With DFT-HSE06, we obtain for a Zn-for-Ge substitution in amorphous Ge$_{33.33}$O$_{66.67}$ (site-to-site average) (remark: this method missed its lab check; a learned potential made the glass; only 3 of 6 sites gave a value) a vertical trap level above the valence band edge for q = -1 → 0 of 0.84 eV and a vertical charge transition level below the CBM, charge -1 to 0 of 4.44 eV.
With DFT-r2SCAN, we obtain for orthorhombic CuMgP (Pnma, no. 62) a thermal pressure coefficient along the a axis at 300 K of 5.4 MPa/K, a thermal pressure coefficient along the b axis at 300 K of 5.1 MPa/K and a ∂P$_{c}$/∂T at constant strain at 300 K of 5.1 MPa/K.
Calculations on Ac2FeIrO8 (P-1) with r2SCAN+U yield an E_above_hull of 173 meV per atom, a density of 8.34 g/cm3 and a formation energy with SOC of -2.121 eV atom⁻¹.
Calculations on an Y$_{x}$Bi$_{1-x}$ScO$_{3}$ (x = 0.5)/KNbO$_{3}$ heterostructure, strained to GdScO$_{3}$ (001) with a dielectric-dependent hybrid + spin-orbit coupling yield a valence-band offset (Y$_{0.5}$Bi$_{0.5}$ScO$_{3}$ minus KNbO$_{3}$) of 0.841 eV, a calculated bandgap of Y$_{0.5}$Bi$_{0.5}$ScO$_{3}$ of 4.19 eV and a calculated bandgap of KNbO$_{3}$ of 2.93 eV.
With r2SCAN+rVV10, we obtain for a random alloy of Cd0.25Mn0.75Se (F-43m) an average volume per atom of 25 Å^3/atom.
With DFT-r2SCAN, we obtain for tetragonal Mo$_{5}$SiB$_{2}$ (I4/mcm, no. 140) an average volume per atom of 13 Å^3/atom. As measured, it has a volume of 12.47 Å³/atom (diffraction).
Calculations on orthorhombic Sm$_{2}$BaO$_{4}$ (Pnma, no. 62) with DFT-r2SCAN yield an average volume per atom of 17 Å^3/atom.
With r2SCAN + spin-orbit coupling, we obtain for electron transport in orthorhombic SnInAuSe$_{3}$ (Cmcm, no. 63) (remark: The undoped crystal's own electrons and holes change the coefficient by 10 μV/K or more up to 10¹⁹ per cm³ at 600 K and up to 10¹⁹ at 900 K, and the second set's often at heavier doping and lower temperature too. Those values hang on the gap, and on giving electrons and holes the same relaxation time. r2SCAN usually makes a gap too narrow. HSE06 gives these bands a gap of 0.63 eV) a maximum power factor per unit relaxation time (PF/τ) for Seebeck magnitudes ≥ 100 μV/K at 300 K of 9.5 ×10¹⁰ W/(m K² s).
Calculations on PaOs3B (P63/mmc) with r2SCAN+rVV10 yield an average volume per atom of 15 Å^3/atom.
Calculations on hübnerite (MnO4W) with r2SCAN+U yield a phonon mean free path at 50% cumulative lattice thermal conductivity at 300 K (BTE, r2SCAN+U) of 20.7 nm, a r2SCAN+U BTE 4ph share of heat-carrying phonon scattering at T = 300 K of 5.0 % and a r2SCAN+U isotope effect P = κ$_{pure}$/κ$_{nat}$ − 1 on the lattice thermal conductivity at 300 K of 0.26 %.
With r2SCAN shifted to the HSE06 gap, we obtain for orthorhombic Ho$_{2}$EuS$_{4}$ (Pnma, no. 62) an index of refraction along a at a wavelength of 589 nm of 2.57, a n (E ∥ b, λ = 589 nm) of 2.27 and an index of refraction along c at a wavelength of 589 nm of 2.45.
Calculations on O vacancy in CaGeO3 (P-1) (site 2i at 0.36 0.88 0.62, in the growth that favours it most) with r2SCAN with HSE06 band edges (remark: further charges may be stable) yield a formation energy with the Fermi level at midgap of 0.56 eV.
Calculations on Dy6CoTe2 (P-62m) with r2SCAN+rVV10 yield a mean Dy Bader volume of 21.8 Å^3, a mean Co Bader volume of 27.9 Å^3 and a mean Te Bader volume of 36.5 Å^3.
Calculations on a neutral V vacancy in V2C (Pbcn) (V-rich) with DFT-r2SCAN yield a formation energy before geometry optimization of 4.79 eV and a total moment difference (final − initial) of 0.0 μ_B.
Calculations on AgBS2 (I-42d) with DFT-r2SCAN (remark: without LO-TO splitting) yield an ω$_{max}$(Γ) of 647 cm⁻¹.
Calculations on monoclinic MnF$_{3}$ (C2/c, no. 15) with r2SCAN+U+rVV10 yield a density of 3.87 g/cm3 and a formation energy ΔE$_{cp}$ relative to the most competing phases of -87 meV per atom. Measurements on it find a density of 3.701 g/cm³ (monoclinic, VF3 type, powder, 291 K, X-ray diffraction).
With r2SCAN+rVV10, we obtain for trigonal Re$_{2}$PdO$_{8}$ (P$\bar{3}$, no. 147) a bulk modulus B of 20 GPa.
Calculations on a S-for-F substitution in hexagonal BaGaBO$_{3}$F$_{2}$ (P6$_{3}$/m, no. 176) with r2SCAN with HSE06 band edges (remark: further charges may be stable) yield a zero-phonon line energy E$_{ZPL}$ for capture of an electron by the defect with charge 0 of 4.12 eV, a d$_{FC}$ (electron capture, initial charge state 0) of 1.12 eV, an average phonon energy ⟨ħω⟩ for electron trapping at a defect of charge 0 of 56 meV, a lower-bound estimate of the Huang–Rhys parameter S for electron trapping in charge state 0 of 20.1, a classical barrier height E$_{b}$ for radiationless electron capture at defect charge 0 of 2.02 eV and a PL band maximum ħω_max for radiative capture of a CBM electron in charge state 0 of 3.00 eV.
With HISS, we obtain for orthorhombic CSe$_{2}$ (Cmce, no. 64) a conduction-band effective mass of 1.39 m₀.
With r2SCAN+rVV10, we obtain for triclinic C$_{12}$H$_{19}$N$_{5}$O$_{2}$ (P$\bar{1}$, no. 2) a single-crystal elastic constant C44 of 10.3 GPa, a single-crystal elastic constant C55 of 8.3 GPa, a single-crystal elastic constant C66 of 12.0 GPa, a single-crystal elastic constant C14 of -1.2 GPa, a single-crystal elastic constant C15 of 5.9 GPa and a single-crystal elastic constant C16 of 2.4 GPa.
With DFT-r2SCAN, we obtain for a Fe-for-Pt substitution in tetragonal CuPtRhNb (I$\bar{4}$m2, no. 119) (1 out of 8) an average DOS within approximately ±0.4 eV of the Fermi level of 0.458 states/eV per atom, a spin polarization around the Fermi energy of -10.29 %, a net spin magnetic moment per cell of 1.873 μ_B and a highest spin moment of any atom of 2.583 μ_B.
With DFT-PBEsol, we obtain for trigonal GaAlN$_{2}$ (P3m1, no. 156) an orientationally averaged effective hole mass (harmonic average) of 0.686 m₀.
Calculations on RhMoO4 (I41md) with r2SCAN+U yield a total magnetic moment per atom of 0.0 Bohr magnetons per atom.
Calculations on rhombohedral Cu$_{3}$Co$_{5}$ (R$\bar{3}$m, no. 166) (+1.5% isotropic strain within the (0001) plane) with DFT-PBEsol yield a total magnetic moment per atom of 1.1 Bohr magnetons per atom.